With optB86b-vdW, we obtain for InIrZrMg (space group No. 216) a V/N of 18 Å^3/atom.
Calculations on SiNbO4 (space group No. 119) with DFT-r2SCAN yield a V/N of 11 Å^3/atom.
Calculations on ZrAl3-type InPd3 with DFT-r2SCAN yield a V/N of 16 Å^3/atom.
With DFT-HSE06, we obtain for TiThO4 (space group No. 88) a V/N of 13 Å^3/atom.
With DFT-r2SCAN, we obtain for Al2GaP3 (space group No. 9) (+1% uniaxial strain along [100]) a V/N of 21 Å^3/atom.
Calculations on MnSO4 (space group No. 63) with PBE+D3 (remark: D3 may have made this false) yield a V/N of 12 Å^3/atom. In experiments on it, the volume is 12.09 Å³/atom (diffraction).
Calculations on Al2Ga2TeSeS2 (space group No. 6) with rev-vdW-DF2 yield a V/N of 25 Å^3/atom.
With DFT-HSE06, we obtain for Al2Ag2Se3S (space group No. 5) a V/N of 24 Å^3/atom.
With DFT-r2SCAN, we obtain for MgCN2 (space group No. 122) a V/N of 14 Å^3/atom.
Calculations on ordered Ge0.25Si0.75 (space group No. 59) (+3% biaxial strain in the (001) plane) with DFT (LDA) yield a V/N of 21 Å^3/atom.
Calculations on CaPdTe (space group P63/mmc) with DFT-r2SCAN yield a V/N of 24 Å^3/atom.
Calculations on Ca3Cu2NiP4O16 (space group No. 4) with r2SCAN+U yield a V/N of 12 Å^3/atom.
With HSEsol, we obtain for CdRh5 (space group No. 123) a V/N of 14 Å^3/atom.
With DFT-r2SCAN, we obtain for Sc8C3O (space group R-3m) a V/N of 17 Å^3/atom.
Calculations on Co4ZrSi2 (space group No. 136) with DFT-r2SCAN yield a V/N of 13 Å^3/atom.
With SevenNet-0 (machine-learned potential), we obtain for Pt3Cd7 (space group Im-3m) a V/N of 22 Å^3/atom.